DFT results

Formula  Symmetry  System  Method  Result  measured
LiNb2B6  P6/mmm, No. 191  -  r2SCAN  density of states at the Fermi level 0.22 per eV per atom  -
chalcostibite CuSbS2  Pnma  at 1.5 GPa  HSE06  lattice parameter along the a axis 5.998 angstrom; b 3.773 angstrom; cell length c 14.39 angstrom; density ρ 5.086 g/cc; mean distance to the closest neighbouring atom 2.338 angstrom; minimum distance from S to its nearest neighbors 2.300 angstrom  CuSbS2 (Pnma): a = 6.016, b = 3.797, c = 14.499 Å (diffraction, on the paper's own axes); CuSbS2 (chalcostibite, Pnma) at ambient pressure: density 4.95 g/cm³
C7H10ClN  Pca21, No. 29  -  r²SCAN+rVV10  V/N 9 Å^3/atom  -
La2CuAu3Al4  P-4m2  -  r2SCAN  DOS at EF with SOC 0.53 per eV per atom  -